Calculations on KSrCl3 in Cmcm with G₀W₀@r²SCAN yield a smallest vertical quasi-particle gap at the G₀W₀ level with an r²SCAN reference of 8.51 eV and an energy difference between the lowest direct and fundamental quasiparticle gaps (G₀W₀, r²SCAN starting point) of 0.00 eV. Experimentally, Li2AgPb (F-43m) has a = 6.678 Å (diffraction). Calculations on Li2AgPb intermetallic in F-43m with GGA-PBEsol yield a mass density of 7.545 g/cc, a nearest-neighbor distance averaged over all atoms of 2.865 Å, a lattice parameter a of 6.616 Å and a Pb-site bond length averaged over the 8 nearest neighbours of 2.865 Å.